{"compound": "IrNiTe4", "space_group": "P2/m, No. 10", "method": "r²SCAN+rVV10", "Fermi-level density of states g(EF) in the presence of SOC [per eV per atom]": 0.32}
{"compound": "Sn2Se", "space_group": "P63/mmc", "method": "LAK", "mean atomic volume [A^3/atom]": 29}
{"compound": "Ag3SF", "space_group": "P21/c, No. 14", "method": "r2SCAN", "EFG Vzz (S) [×10²¹ V/m²]": 5.09, "electric field gradient asymmetry η at the sulfur nucleus": 0.96, "magnitude of CQ(S) [MHz]": 8.55, "highest S NQR frequency [MHz]": 4.89, "EFG Vzz (F) [×10²¹ V/m²]": 4.61, "electric field gradient asymmetry η at the fluorine nucleus": 0.83}
{"compound": "hafnium titanate", "space_group": "P21212, No. 18", "method": "r2SCAN", "Δa/a (%) per 1% ΔV/V": 0.27, "relative change in lattice constant b (%) for a volume expansion of 1%": 0.33, "percent expansion of the c axis for 1% volume expansion": 0.40}
{"compound": "film of hexagonal SrAs(10-10) on anti-bixbyite Mg3P2(110)", "method": "r²SCAN+rVV10 with HSE06 band edges", "valence band step from Mg3P2 to SrAs [eV]": 1.04, "conduction band step from Mg3P2 to SrAs [eV]": -0.621}
{"compound": "Ho2O2(SO4)", "space_group": "C2/c", "system": "(101) surface", "method": "r2SCAN", "surface formation energy [J m⁻²]": 0.8}
{"compound": "Y6Ge3S14", "space_group": "P3, No. 143", "method": "r2SCAN", "energy separation between the two highest valence bands [eV]": 0.99}
{"compound": "Sn2AuZr", "space_group": "P4/nmm, No. 129", "method": "r2SCAN", "unscreened free-carrier plasma energy ħω_p [eV]": 4.21, "minimum unscreened plasma energy over polarizations [eV]": 3.64, "lowest plasmon energy ħω_pl [eV]": 14.19, "solar absorptance at zero transmittance [%]": 39, "fraction of daylight transmitted by a 10-nm-thick film [%]": 15, "hyperbolic bandwidth [eV]": 0.00}
{"compound": "Mo2SrO4", "space_group": "Pnma, No. 62", "system": "temperature: 300", "method": "Boltzmann equation in PET-OMat, on a structure that the potential relaxed and DFT didn't", "isotropic average of the lattice thermal conductivity κl at 300 K from MLP-based BTE calculations [W/(m·K)]": 10.60, "MLIP-BTE lattice thermal conductivity κL in the best-conducting direction at 300 K [W/(m·K)]": 18.88, "min. principal κL (300 K, BTE, MLIP) [W/(m·K)]": 6.20, "lattice thermal conductivity anisotropy ratio κ_max/κ_min at 300 K (BTE, machine-learned potential)": 3.05, "average lattice thermal conductivity without isotope scattering at 300 K from the Boltzmann transport equation with a machine-learned interatomic potential [W/(m·K)]": 10.95, "mean relative phonon linewidth at 300 K (BTE, machine-learning potential) [%]": 1.07}
{"compound": "Fe2LaP2", "space_group": "I4/mmm, No. 139", "method": "r2SCAN", "mean atoms-in-molecules (AIM) basin volume for La [Å^3]": 21.5, "mean atoms-in-molecules (AIM) basin volume for Fe [Å^3]": 11.4, "mean atoms-in-molecules (AIM) basin volume for P [Å^3]": 20.1}
{"compound": "FeCa5O6", "space_group": "C2/m, No. 12", "system": "at 600 K", "method": "r²SCAN+U", "median mean free path of heat carriers [nm]": 15, "median group velocity vg of the heat carriers [km/s]": 4.3, "κ-weighted median phonon relaxation time [ps]": 3.3}
{"compound": "Al5Rh6Mn(010)", "space_group": "Cmmm, No. 65", "system": "18.9 Å film", "method": "HSE12s", "calculated band gap Eg [eV]": 0.0}
{"compound": "NaB4O8H5F2", "space_group": "P-1, No. 2", "method": "r2SCAN", "effective mass of holes at 7° to the a-axis [m0]": 7.2, "hole effective mass mh* at 15° from [010] [m0]": 17, "hole mass 16° off the ab-plane normal [m0]": 37}
{"compound": "Sr5P4", "space_group": "Cmce, No. 64", "system": "valence-band holes", "method": "HSE06 + spin-orbit coupling", "Seebeck coefficient at 900 K and a carrier concentration of 1e+18 cm⁻³ [μV/K]": 641, "Seebeck coefficient at 900 K and a carrier concentration of 1e+19 cm⁻³ [μV/K]": 445, "Seebeck coefficient at 900 K and a carrier concentration of 1e+20 cm⁻³ [μV/K]": 248, "Seebeck coefficient at 900 K and a carrier concentration of 1e+21 cm⁻³ [μV/K]": 74}
{"compound": "CrRb2H5", "space_group": "P4/mmm, No. 123", "method": "optPBE-vdW", "remark": "not the ground state", "max. atomic spin moment ms [Bohr magnetons]": 2.892}
{"compound": "B3AlNAs2P", "space_group": "Amm2", "method": "vdW-DF3-opt2", "remark": "doubtful: it includes the strain energy of another functional's geometry", "ΔEf [eV atom⁻¹]": -0.2}
{"compound": "tetragonal yttrium disilicide", "system": "+1.2% biaxial strain in the (001) plane", "method": "r2SCAN", "unit-cell parameter a [Å]": 4.025, "unit-cell parameter c [Å]": 14.29, "ρ_calc [g cm⁻³]": 4.163, "average distance from each atom to its closest neighbor [Å]": 2.590, "shortest center-to-vertex distance in the Si coordination polyhedron [Å]": 2.343, "d_max from Si to its first coordination shell [Å]": 2.371, "measured": "unstrained YSi2 (alpha-ThSi2 type, I41/amd): a = 4.04, c = 13.42 Å; unstrained YSi2 (tetragonal, I41/amd): density = 4.39 g/cm³ (theoretical density)"}
{"compound": "IrLaP", "space_group": "P213, No. 198", "method": "r2SCAN", "calculated E_gap with SO coupling [eV]": 0.00, "measured": "IrLaP (I41md): band gap = 0 eV (a metal, no gap)"}
{"compound": "SrMo2Si2C", "space_group": "P4/mmm", "system": "+1.2% shear strain between [100] and [001]", "method": "PBEsol", "lowest zone-center optical phonon frequency (negative if imaginary) [cm-1]": 138.5}
{"compound": "half-Heusler PdTiGe", "method": "PET-OMat-S (machine-learned potential)", "K0 [GPa]": 135}
{"compound": "CdGexSi1−xP2 (x = 0.25)", "space_group": "I-42d, No. 122", "system": "random solid solution", "method": "r2SCAN", "mean atomic volume [A^3/atom]": 22}
{"compound": "Hf3Pt2CuZn3", "space_group": "P-62m", "method": "r2SCAN", "per-atom electron population of the occupied Hf(5d) states": 3.3, "EF-referenced center of mass of the occupied Hf 5d partial DOS [eV]": -2.74, "per-atom electron population of the occupied Pt(5d) states": 8.9, "EF-referenced center of mass of the occupied Pt 5d partial DOS [eV]": -4.34, "per-atom electron population of the occupied Cu(3d) states": 9.7, "EF-referenced center of mass of the occupied Cu 3d partial DOS [eV]": -3.34}
{"compound": "In2PbRb2O6", "space_group": "C2/m, No. 12", "method": "r²SCAN shifted to the HSE06 gap", "energy at which direct absorption first reaches 1 per micrometre [eV]": 3.51, "calculated absorption onset relative to the band gap [eV]": 0.44, "energy at which direct absorption first reaches 10 per micrometre [eV]": 4.01, "α_dir(589 nm) [per μm]": 0.00, "ideal solar cell efficiency η (thickness L = 0.5 μm, direct absorption) [%]": 1.3}
{"compound": "CuScS2", "space_group": "I-42d", "method": "rVV10", "mean atomic volume [A^3/atom]": 21, "measured": "CuScS2 (P3m1): volume = 18.40 Å³/atom (diffraction)"}